Simulation summary

Within DFT-r2SCAN, cubic PrRh3C in Pm-3m, No. 221 (remark: metallic, and in good metals electrons carry most of the heat) is found to have an electronic thermal conductivity by Wiedemann Franz at 300 K of 30 W/(m K), a bulk over shear modulus of 2.93, a longitudinal sound speed of 5.33 km/s, a transverse sound speed of 2.58 km/s, a mean sound speed of 2.90 km/s, a Debye temperature of 350 K and a minimum lattice thermal conductivity of 0.96 W/(m K).
Within DFT-r2SCAN, NbFe6Ge6 in P6/mmm (remark: metallic, and in good metals electrons carry most of the heat) is found to have an electronic thermal conductivity by Wiedemann Franz at 300 K (PBEsol) of 3.5 W/(m K), a bulk over shear modulus of 1.62, a longitudinal sound speed of 5.77 km/s, a transverse sound speed of 3.36 km/s, a mean sound speed of 3.73 km/s, a Debye temperature of 465 K and a minimum lattice thermal conductivity of 1.2 W/(m K).
Within DFT-r2SCAN, hexagonal TiTaAlC in P6_3mc, No. 186 (remark: metallic, and in good metals electrons carry most of the heat) is found to have an electronic thermal conductivity by Wiedemann Franz at 300 K of 47 W/(m K), a bulk over shear modulus of 1.33, a longitudinal sound speed of 6.70 km/s, a transverse sound speed of 4.11 km/s, a mean sound speed of 4.53 km/s, a Debye temperature of 560 K and a minimum lattice thermal conductivity of 1.4 W/(m K).
In experiments on Ta (bcc, Im-3m), the thermal conductivity is 57.5 W/(m K) (300 K). Within DFT-r2SCAN, β-Ta in P42/mnm (at 300 K) (remark: metallic, and in good metals electrons carry most of the heat; the lattice part leaves out scattering by electrons, so may be too high) is found to have an electronic thermal conductivity by Wiedemann Franz at 300 K of 3.7 W/(m K), a lattice thermal conductivity of 8.5 W/(m K), an isotopically pure lattice thermal conductivity of 8.5 W/(m K), a lattice thermal conductivity in 100 nm grains of 5.4 W/(m K), a lattice thermal diffusivity of 3.9 mm²/s, an isochoric heat capacity of 2.17 MJ/(m³ K) and a heat capacity weighted anharmonic linewidth percent of frequency of 0.38.
Within DFT-r2SCAN, tetragonal HfNb2N in P4/nmm, No. 129 (remark: metallic, and in good metals electrons carry most of the heat) is found to have an electronic thermal conductivity by Wiedemann Franz at 300 K of 19 W/(m K), a bulk over shear modulus of 3.34, a longitudinal sound speed of 5.25 km/s, a transverse sound speed of 2.43 km/s, a mean sound speed of 2.74 km/s, a Debye temperature of 330 K and a minimum lattice thermal conductivity of 0.92 W/(m K).
Sc4MgZn3 in R-3m was studied in DFT-r2SCAN (remark: metallic, and in good metals electrons carry most of the heat), where its electronic thermal conductivity by Wiedemann Franz at 300 K equals 22 W/(m K), its bulk over shear modulus equals 1.65, its longitudinal sound speed equals 5.55 km/s, its transverse sound speed equals 3.21 km/s, its mean sound speed equals 3.56 km/s, its Debye temperature equals 394 K and its minimum lattice thermal conductivity equals 0.92 W/(m K).
MnCoGe in Pnma (at 300 K) was studied in DFT-r2SCAN (remark: metallic, and in good metals electrons carry most of the heat; the lattice part leaves out scattering by electrons, so may be too high), where its electronic thermal conductivity by Wiedemann Franz at 300 K (PBEsol) equals 22 W/(m K), its lattice thermal conductivity equals 5.8 W/(m K), its isotopically pure lattice thermal conductivity equals 5.8 W/(m K), its lattice thermal conductivity in 100 nm grains equals 4.2 W/(m K), its lattice thermal diffusivity equals 2.0 mm²/s, its isochoric heat capacity equals 2.94 MJ/(m³ K) and its heat capacity weighted anharmonic linewidth percent of frequency equals 1.2.
La6Mg23C in Fm-3m was studied in DFT-r2SCAN (remark: metallic, and in good metals electrons carry most of the heat), where its electronic thermal conductivity by Wiedemann Franz at 300 K equals 4.4 W/(m K), its bulk over shear modulus equals 1.70, its longitudinal sound speed equals 4.89 km/s, its transverse sound speed equals 2.81 km/s, its mean sound speed equals 3.12 km/s, its Debye temperature equals 315 K and its minimum lattice thermal conductivity equals 0.67 W/(m K).
tetragonal Ba2CuN2 in I4/mmm, No. 139 was studied in DFT-r2SCAN (remark: metallic, and in good metals electrons carry most of the heat), where its electronic thermal conductivity by Wiedemann Franz at 300 K equals 18 W/(m K), its bulk over shear modulus equals 2.44, its longitudinal sound speed equals 4.17 km/s, its transverse sound speed equals 2.15 km/s, its mean sound speed equals 2.40 km/s, its Debye temperature equals 257 K and its minimum lattice thermal conductivity equals 0.61 W/(m K).
orthorhombic BaIrAl2 in Cmcm, No. 63 was studied in DFT-r2SCAN (remark: metallic, and in good metals electrons carry most of the heat), where its electronic thermal conductivity by Wiedemann Franz at 300 K equals 25 W/(m K), its bulk over shear modulus equals 1.90, its longitudinal sound speed equals 4.06 km/s, its transverse sound speed equals 2.26 km/s, its mean sound speed equals 2.52 km/s, its Debye temperature equals 260 K and its minimum lattice thermal conductivity equals 0.57 W/(m K).
hexagonal Ni3Sn in P6_3/mmc, No. 194 (300 K) was studied in DFT-r2SCAN (remark: metallic, and in good metals electrons carry most of the heat; the lattice part leaves out scattering by electrons, so may be too high), where its electronic thermal conductivity by Wiedemann Franz at 300 K equals 64 W/(m K), its lattice thermal conductivity (a) equals 5.9 W/(m K), its lattice thermal conductivity (b) equals 5.9 W/(m K) and its lattice thermal conductivity (c) equals 8.2 W/(m K).
Within DFT-r2SCAN, HfCoAl5 in P4/mmm (remark: metallic, and in good metals electrons carry most of the heat) is found to have an electronic thermal conductivity by Wiedemann Franz at 300 K of 72 W/(m K), a bulk over shear modulus of 1.43, a longitudinal sound speed of 6.53 km/s, a transverse sound speed of 3.92 km/s, a mean sound speed of 4.34 km/s, a Debye temperature of 515 K and a minimum lattice thermal conductivity of 1.3 W/(m K).
trigonal BaAgAu2Zn2 in P-3m1, No. 164 was studied in DFT-r2SCAN (remark: metallic, and in good metals electrons carry most of the heat), where its electronic thermal conductivity by Wiedemann Franz at 300 K equals 47 W/(m K), its bulk over shear modulus equals 2.66, its longitudinal sound speed equals 3.21 km/s, its transverse sound speed equals 1.61 km/s, its mean sound speed equals 1.80 km/s, its Debye temperature equals 191 K and its minimum lattice thermal conductivity equals 0.45 W/(m K).
Within DFT-r2SCAN, fluorite-type scandium(II) hydride in Fm-3m, No. 225 (remark: metallic, and in good metals electrons carry most of the heat) is found to have an electronic thermal conductivity by Wiedemann Franz at 300 K of 50 W/(m K), a bulk over shear modulus of 1.38, a longitudinal sound speed of 8.30 km/s, a transverse sound speed of 5.04 km/s, a mean sound speed of 5.57 km/s, a Debye temperature of 797 K and a minimum lattice thermal conductivity of 2.4 W/(m K).
Within DFT-r2SCAN, MgPd3Cu2 in P-3m1 (remark: metallic, and in good metals electrons carry most of the heat) is found to have an electronic thermal conductivity by Wiedemann Franz at 300 K of 210 W/(m K), a bulk over shear modulus of 2.76, a longitudinal sound speed of 4.83 km/s, a transverse sound speed of 2.39 km/s, a mean sound speed of 2.68 km/s, a Debye temperature of 332 K and a minimum lattice thermal conductivity of 0.93 W/(m K).
Within DFT-r2SCAN, orthorhombic TaNbPt2 in Cmmm, No. 65 (remark: metallic, and in good metals electrons carry most of the heat) is found to have an electronic thermal conductivity by Wiedemann Franz at 300 K of 73 W/(m K), a bulk over shear modulus of 2.04, a longitudinal sound speed of 5.00 km/s, a transverse sound speed of 2.72 km/s, a mean sound speed of 3.04 km/s, a Debye temperature of 358 K and a minimum lattice thermal conductivity of 0.91 W/(m K).
Experimentally, La7Pd3 (P63mc) has a Debye temperature of 159 K (hexagonal Th7Fe3-type, calorimetric, heat capacity). Within DFT-r2SCAN, La7Pd3 in P63mc (remark: metallic, and in good metals electrons carry most of the heat) is found to have an electronic thermal conductivity by Wiedemann Franz at 300 K of 2.4 W/(m K), a bulk over shear modulus of 3.98, a longitudinal sound speed of 2.87 km/s, a transverse sound speed of 1.24 km/s, a mean sound speed of 1.40 km/s, a Debye temperature of 133 K and a minimum lattice thermal conductivity of 0.30 W/(m K).
Within DFT-r2SCAN, orthorhombic DyPt2Si in Pnma, No. 62 (remark: metallic, and in good metals electrons carry most of the heat) is found to have an electronic thermal conductivity by Wiedemann Franz at 300 K of 11 W/(m K), a bulk over shear modulus of 2.80, a longitudinal sound speed of 4.12 km/s, a transverse sound speed of 2.03 km/s, a mean sound speed of 2.28 km/s, a Debye temperature of 262 K and a minimum lattice thermal conductivity of 0.68 W/(m K).
trigonal Zr3NbGa2C2 in P3m1, No. 156 was studied in DFT-r2SCAN (remark: metallic, and in good metals electrons carry most of the heat), where its electronic thermal conductivity by Wiedemann Franz at 300 K equals 15 W/(m K), its bulk over shear modulus equals 1.51, its longitudinal sound speed equals 6.38 km/s, its transverse sound speed equals 3.79 km/s, its mean sound speed equals 4.19 km/s, its Debye temperature equals 492 K and its minimum lattice thermal conductivity equals 1.2 W/(m K).
cubic Ni3Cu in Pm-3m, No. 221 was studied in DFT-r2SCAN (remark: metallic, and in good metals electrons carry most of the heat), where its electronic thermal conductivity by Wiedemann Franz at 300 K (PBEsol) equals 320 W/(m K), its bulk over shear modulus equals 2.34, its longitudinal sound speed equals 5.90 km/s, its transverse sound speed equals 3.08 km/s, its mean sound speed equals 3.44 km/s, its Debye temperature equals 465 K and its minimum lattice thermal conductivity equals 1.4 W/(m K).
Within DFT-r2SCAN, CoIn3 in P42/mnm (at 300 K) (remark: metallic, and in good metals electrons carry most of the heat; the lattice part leaves out scattering by electrons, so may be too high) is found to have an electronic thermal conductivity by Wiedemann Franz at 300 K of 17 W/(m K), a lattice thermal conductivity of 1.8 W/(m K), an isotopically pure lattice thermal conductivity of 1.8 W/(m K), a lattice thermal conductivity in 100 nm grains of 1.3 W/(m K), a lattice thermal diffusivity of 0.94 mm²/s, an isochoric heat capacity of 1.95 MJ/(m³ K) and a heat capacity weighted anharmonic linewidth percent of frequency of 2.6.
cubic LaPt4Ag in F-43m, No. 216 was studied in DFT-r2SCAN (remark: metallic, and in good metals electrons carry most of the heat), where its electronic thermal conductivity by Wiedemann Franz at 300 K equals 19 W/(m K), its bulk over shear modulus equals 2.57, its longitudinal sound speed equals 4.10 km/s, its transverse sound speed equals 2.08 km/s, its mean sound speed equals 2.33 km/s, its Debye temperature equals 262 K and its minimum lattice thermal conductivity equals 0.66 W/(m K).
Within DFT-r2SCAN, HfTiN2 in P4/mmm (at 300 K) (remark: metallic, and in good metals electrons carry most of the heat; the lattice part leaves out scattering by electrons, so may be too high) is found to have an electronic thermal conductivity by Wiedemann Franz at 300 K of 31 W/(m K), a lattice thermal conductivity of 32 W/(m K), an isotopically pure lattice thermal conductivity of 35 W/(m K), a lattice thermal conductivity in 100 nm grains of 16 W/(m K), a lattice thermal diffusivity of 11 mm²/s, an isochoric heat capacity of 3.02 MJ/(m³ K) and a heat capacity weighted anharmonic linewidth percent of frequency of 1.7.
1T-NiTe2 in P-3m1 was studied in r2SCAN+rVV10 (remark: metallic, and in good metals electrons carry most of the heat), where its electronic thermal conductivity by Wiedemann Franz at 300 K (r2SCAN) equals 28 W/(m K), its bulk over shear modulus equals 2.04, its longitudinal sound speed equals 3.44 km/s, its transverse sound speed equals 1.87 km/s, its mean sound speed equals 2.09 km/s, its Debye temperature equals 220 K and its minimum lattice thermal conductivity equals 0.50 W/(m K).
tetragonal BaMg2AuZn in I4mm, No. 107 was studied in DFT-r2SCAN (remark: metallic, and in good metals electrons carry most of the heat), where its electronic thermal conductivity by Wiedemann Franz at 300 K equals 29 W/(m K), its bulk over shear modulus equals 2.89, its longitudinal sound speed equals 3.25 km/s, its transverse sound speed equals 1.58 km/s, its mean sound speed equals 1.78 km/s, its Debye temperature equals 180 K and its minimum lattice thermal conductivity equals 0.41 W/(m K).
Within DFT-r2SCAN, TiRh2Zn in Fm-3m (remark: metallic, and in good metals electrons carry most of the heat) is found to have an electronic thermal conductivity by Wiedemann Franz at 300 K of 58 W/(m K), a bulk over shear modulus of 2.22, a longitudinal sound speed of 5.97 km/s, a transverse sound speed of 3.17 km/s, a mean sound speed of 3.54 km/s, a Debye temperature of 439 K and a minimum lattice thermal conductivity of 1.2 W/(m K).
Ti4Si2CN in P-3m1 was studied in DFT-r2SCAN (remark: metallic, and in good metals electrons carry most of the heat), where its electronic thermal conductivity by Wiedemann Franz at 300 K equals 45 W/(m K), its bulk over shear modulus equals 1.43, its longitudinal sound speed equals 8.84 km/s, its transverse sound speed equals 5.32 km/s, its mean sound speed equals 5.88 km/s, its Debye temperature equals 754 K and its minimum lattice thermal conductivity equals 2.0 W/(m K).
orthorhombic Zr4BN in Imma, No. 74 was studied in DFT-r2SCAN (remark: metallic, and in good metals electrons carry most of the heat), where its electronic thermal conductivity by Wiedemann Franz at 300 K equals 23 W/(m K), its bulk over shear modulus equals 1.97, its longitudinal sound speed equals 5.85 km/s, its transverse sound speed equals 3.22 km/s, its mean sound speed equals 3.59 km/s, its Debye temperature equals 410 K and its minimum lattice thermal conductivity equals 1.0 W/(m K).
Within DFT-r2SCAN, tetragonal NbNi6Ga in P4/mmm, No. 123 (remark: metallic, and in good metals electrons carry most of the heat) is found to have an electronic thermal conductivity by Wiedemann Franz at 300 K (PBEsol) of 40 W/(m K), a bulk over shear modulus of 2.11, a longitudinal sound speed of 6.18 km/s, a transverse sound speed of 3.33 km/s, a mean sound speed of 3.71 km/s, a Debye temperature of 490 K and a minimum lattice thermal conductivity of 1.4 W/(m K).
Within DFT-r2SCAN, Zr2MoRh in Fm-3m (remark: metallic, and in good metals electrons carry most of the heat) is found to have an electronic thermal conductivity by Wiedemann Franz at 300 K of 52 W/(m K), a bulk over shear modulus of 2.34, a longitudinal sound speed of 5.45 km/s, a transverse sound speed of 2.85 km/s, a mean sound speed of 3.18 km/s, a Debye temperature of 363 K and a minimum lattice thermal conductivity of 0.91 W/(m K).
Within DFT-r2SCAN, monoclinic Ti4Ge3Si in P2_1/m, No. 11 (remark: metallic, and in good metals electrons carry most of the heat) is found to have an electronic thermal conductivity by Wiedemann Franz at 300 K of 24 W/(m K), a bulk over shear modulus of 1.66, a longitudinal sound speed of 6.61 km/s, a transverse sound speed of 3.82 km/s, a mean sound speed of 4.24 km/s, a Debye temperature of 505 K and a minimum lattice thermal conductivity of 1.3 W/(m K).
Within r2SCAN+rVV10, trigonal Y3C2 in P-3m1, No. 164 (remark: metallic, and in good metals electrons carry most of the heat) is found to have an electronic thermal conductivity by Wiedemann Franz at 300 K (PBEsol) of 16 W/(m K), a bulk over shear modulus of 1.95, a longitudinal sound speed of 4.63 km/s, a transverse sound speed of 2.55 km/s, a mean sound speed of 2.85 km/s, a Debye temperature of 307 K and a minimum lattice thermal conductivity of 0.71 W/(m K).